Calculated properties

Pt3Sn2 (Cmcm); DFT-r2SCAN; average vacancy-set energy 0.94 eV
Nb4Ta5Zr (No. 123); DFT-r2SCAN; bandgap calculated with spin–orbit coupling (SOC) 0.00 eV
MnBeSeTe (P3m1); DFT-r2SCAN; maximum site-projected spin moment 4.427 μB
Ti3Sb (No. 221); DFT-r2SCAN; volume per atom 17.9 Å³/atom [expt.: Ti3Sb (Pm-3n): volume = 17.76 Å³/atom (diffraction)]
V3Li2Si3O10 (No. 15); r2SCAN+U; ΔH_f -2.67 eV atom⁻¹
Zn4NdBa3 (No. 123); DFT-PBEsol; magnetic moment per atom 0.47 μB/atom
alluaudite-type NaMn3H2P3O12; r2SCAN+U; linear pressure coefficient of E_g 12.5 meV/GPa; theoretical band gap volume deformation potential -1.21 eV; theoretical direct band gap deformation potential ∂E_g,dir/∂ln V -1.60 eV; relative change in magnetic moment per unit volumetric strain, (dM/M)/(dV/V) 0.03; bulk modulus 97.2 GPa
Rb2KBiO3 (P213); DFT-HSE06; ΔH_f -1.30 eV atom⁻¹